Calculated properties

Task: estimate the r²SCAN, harmonic, at constant volume result for LiBC (#194).
Answer: harmonic heat capacity at 298 K by r2SCAN 39.0 J/(mol K)

Task: estimate the DFT-r2SCAN result for ZnAuPtMn (#119).
Answer: energy above hull 46 meV/atom, cohesive energy 3.90 eV/atom, states at Fermi level 0.24 per eV per atom, unenhanced Sommerfeld coefficient 2.28 mJ/(mol K²), density 13.93 g/cm³ and formation energy with spin-orbit coupling -0.444 eV/atom

Task: estimate the DFT-r2SCAN result for Y2FeSn4 (Amm2).
Answer: energy above hull 116 meV/atom, cohesive energy 4.14 eV/atom, states at Fermi level 0.43 per eV per atom, unenhanced Sommerfeld coefficient 7.14 mJ/(mol K²), density 6.87 g/cm³ and formation energy with spin-orbit coupling -0.433 eV/atom

Task: estimate the DFT-r2SCAN result for Ni9Ca5P7 (#174).
Answer: energy above hull 75 meV/atom, cohesive energy 4.46 eV/atom, states at Fermi level 0.60 per eV per atom, unenhanced Sommerfeld coefficient 29.4 mJ/(mol K²) and density 4.85 g/cm³

Task: estimate the DFT-r2SCAN result for SnSr2O2S2 (#12).
Answer: isochoric heat capacity (50 K) 40.6 J/(mol K), isochoric heat capacity (100 K) 89.6 J/(mol K), isochoric heat capacity (200 K) 135.8 J/(mol K), isochoric heat capacity (298 K) 153.3 J/(mol K), isochoric heat capacity (600 K) 168.7 J/(mol K) and isochoric heat capacity (1000 K) 172.2 J/(mol K)

Q: What does DFT-r2SCAN give for HoNaRb2F6 (#87)?
A: The vibrational entropy (50 K) is 56 J/(mol K), the vibrational entropy (100 K) is 141 J/(mol K), the vibrational entropy (200 K) is 267 J/(mol K), the vibrational entropy (298 K) is 354 J/(mol K), the vibrational entropy (600 K) is 519 J/(mol K) and the vibrational entropy (1000 K) is 645 J/(mol K).

Task: estimate the DFT-r2SCAN result for Ga2SrS4 (#70).
Answer: vibrational entropy (50 K) 21.7 J/(mol K), vibrational entropy (100 K) 68.6 J/(mol K), vibrational entropy (200 K) 150.5 J/(mol K), vibrational entropy (298 K) 210.7 J/(mol K), vibrational entropy (600 K) 326.2 J/(mol K) and vibrational entropy (1000 K) 413.7 J/(mol K)

Q: What does r²SCAN+rVV10 give for ZrSeS2 (#11)?
A: The vibrational entropy (50 K) is 9.6 J/(mol K), the vibrational entropy (100 K) is 34.8 J/(mol K), the vibrational entropy (200 K) is 82.4 J/(mol K), the vibrational entropy (298 K) is 116.8 J/(mol K), the vibrational entropy (600 K) is 182.8 J/(mol K) and the vibrational entropy (1000 K) is 232.8 J/(mol K).

Task: estimate the DFT-r2SCAN result for In5Pt2Sc4 (#10).
Answer: energy above hull 23 meV/atom, cohesive energy 4.39 eV/atom, states at Fermi level 0.52 per eV per atom, unenhanced Sommerfeld coefficient 13.5 mJ/(mol K²), density 8.05 g/cm³ and formation energy with spin-orbit coupling -0.800 eV/atom

Q: What does DFT-r2SCAN give for Mg2Ti3O8 (C2/m)?
A: The isochoric heat capacity (50 K) is 22 J/(mol K), the isochoric heat capacity (100 K) is 78 J/(mol K), the isochoric heat capacity (200 K) is 182 J/(mol K), the isochoric heat capacity (298 K) is 239 J/(mol K), the isochoric heat capacity (600 K) is 298 J/(mol K) and the isochoric heat capacity (1000 K) is 315 J/(mol K).

Q: What does DFT-r2SCAN give for RhY2Ge (#11)?
A: The energy above hull is 49 meV/atom, the cohesive energy is 5.31 eV/atom, the states at Fermi level is 0.63 per eV per atom, the unenhanced Sommerfeld coefficient is 5.92 mJ/(mol K²) and the density is 6.57 g/cm³.

Q: What does DFT-r2SCAN give for Pd4Ca2GeP3 (#115)?
A: The energy above hull is 96 meV/atom, the cohesive energy is 4.26 eV/atom, the states at Fermi level is 0.50 per eV per atom, the unenhanced Sommerfeld coefficient is 11.7 mJ/(mol K²) and the density is 6.37 g/cm³.

Task: estimate the DFT-r2SCAN result for ReZrSi (#189).
Answer: energy above hull 0.0 meV/atom, cohesive energy 6.80 eV/atom, states at Fermi level 0.24 per eV per atom, unenhanced Sommerfeld coefficient 1.71 mJ/(mol K²), density 10.56 g/cm³ and formation energy with spin-orbit coupling -0.812 eV/atom

Q: What does DFT-r2SCAN give for Y8Si3PS4 (#166)?
A: The energy above hull is 28 meV/atom, the cohesive energy is 5.62 eV/atom, the states at Fermi level is 0.18 per eV per atom, the unenhanced Sommerfeld coefficient is 6.7 mJ/(mol K²) and the density is 4.29 g/cm³.

Task: estimate the DFT-r2SCAN result for Mg2NiSi2 (C2/m).
Answer: energy above hull 26 meV/atom, cohesive energy 3.78 eV/atom, states at Fermi level 0.29 per eV per atom, unenhanced Sommerfeld coefficient 3.45 mJ/(mol K²) and density 3.45 g/cm³

Task: estimate the DFT-r2SCAN result for Cr5VSi2 (#115).
Answer: energy above hull 10 meV/atom, cohesive energy 4.17 eV/atom, states at Fermi level 0.55 per eV per atom, unenhanced Sommerfeld coefficient 10.40 mJ/(mol K²) and density 6.59 g/cm³

Task: estimate the DFT-r2SCAN result for ZrRuZn2 (Pmmn).
Answer: energy above hull 121 meV/atom, cohesive energy 4.09 eV/atom, states at Fermi level 0.54 per eV per atom, unenhanced Sommerfeld coefficient 5.08 mJ/(mol K²) and density 8.62 g/cm³

Q: What does PBEsol+DMFT give for AlSn5Co6 (#65) (+1.2% biaxial strain in the (010) plane)?
A: The electronic heat capacity coefficient γ is 69.77 mJ/(mol K²).

Q: What does PBEsol+DMFT give for VTa5Si4 (#83)?
A: The electronic heat capacity coefficient γ is 19.08 mJ/(mol K²).

Task: estimate the DFT-r2SCAN result for W3Sc2Ba6O18 (#166).
Answer: isochoric heat capacity (50 K) 125 J/(mol K), isochoric heat capacity (100 K) 287 J/(mol K), isochoric heat capacity (200 K) 484 J/(mol K), isochoric heat capacity (298 K) 580 J/(mol K), isochoric heat capacity (600 K) 679 J/(mol K) and isochoric heat capacity (1000 K) 708 J/(mol K)

Q: What does r²SCAN+U give for NiBi2O6 (#136)?
A: The vibrational entropy (50 K) is 13.5 J/(mol K), the vibrational entropy (100 K) is 51.3 J/(mol K), the vibrational entropy (200 K) is 127.8 J/(mol K), the vibrational entropy (298 K) is 191.7 J/(mol K), the vibrational entropy (600 K) is 329.4 J/(mol K) and the vibrational entropy (1000 K) is 439.2 J/(mol K).

Q: What does DFT-r2SCAN give for YSc2In3 (P4/mmm)?
A: The energy above hull is 41 meV/atom, the cohesive energy is 3.77 eV/atom, the states at Fermi level is 0.41 per eV per atom, the unenhanced Sommerfeld coefficient is 5.76 mJ/(mol K²) and the density is 6.12 g/cm³.

Task: estimate the PBEsol+DMFT result for LaNi4Pb (Cmmm).
Answer: electronic heat capacity coefficient γ 17.856 mJ/(mol K²)

Q: What does DFT-r2SCAN give for Pd3La7 (#186)?
A: The superconducting gap is 0.48 meV, the gap spread is 17 %, the London penetration depth is 140 nm, the coherence length is 51 nm, the Sommerfeld coefficient with phonon enhancement is 40 mJ/(K² mol of formula units) and the states of both spins at Fermi level is 0.93 per eV per atom.
As measured, Pd3La7 (P63mc) has a Sommerfeld coefficient of 50.2 mJ/(mol K²) (above 1.45 K, from the normal-state heat capacity, on a polycrystal).

Q: What does PBEsol+DMFT give for ReTiV2S8 (#25) (Pmm2 order with 0% unlike pairs)?
A: The electronic heat capacity coefficient γ is 28.10 mJ/(mol K²).

Q: What does DFT-r2SCAN give for SnCdEu (#186)?
A: The energy above hull is 0.0 meV/atom, the cohesive energy is 2.82 eV/atom, the states at Fermi level is 0.14 per eV per atom, the unenhanced Sommerfeld coefficient is 0.99 mJ/(mol K²), the density is 7.67 g/cm³ and the formation energy with spin-orbit coupling is -0.649 eV/atom.

Q: What does DFT-r2SCAN give for InZr2Y (#123)?
A: The energy above hull is 127 meV/atom, the cohesive energy is 4.69 eV/atom, the states at Fermi level is 0.88 per eV per atom, the unenhanced Sommerfeld coefficient is 8.32 mJ/(mol K²) and the density is 6.62 g/cm³.

Task: estimate the r²SCAN, quasi-harmonic to first order, at constant pressure, with the electrons' part, if any result for SrBaF4 (#123).
Answer: heat capacity at constant pressure at 300 K by r2SCAN 142.2 J/(mol K)

Q: What does PBEsol+DMFT give for NbHfO4 (#119) (at 4 GPa)?
A: The electronic heat capacity coefficient γ is 31.788 mJ/(mol K²).

Q: What does PBEsol+DMFT give for NbCu7 (Fm-3m) (-1.6% biaxial strain in the (001) plane)?
A: The electronic heat capacity coefficient γ is 37.176 mJ/(mol K²).

Task: estimate the r²SCAN+DMFT at 600 K with a fixed double counting result for Nb2TiC2 (#15).
Answer: magnetic ions' share of the states at the poorer edge of the gap by DMFT, taken as 0 if there is no gap or a wide band sets it 0.00 % and electronic heat capacity coefficient by DMFT 8.75 mJ/(mol K²)

Task: estimate the DFT-r2SCAN result for L12 Pt3Zr (#221).
Answer: energy above hull 14 meV/atom, cohesive energy 6.79 eV/atom, states at Fermi level 0.11 per eV per atom, unenhanced Sommerfeld coefficient 1.04 mJ/(mol K²), density 17.27 g/cm³ and formation energy with spin-orbit coupling -1.075 eV/atom
In experiments on Pt3Zr (P63/mmc), the formation enthalpy is -552 kJ/mol (298 K).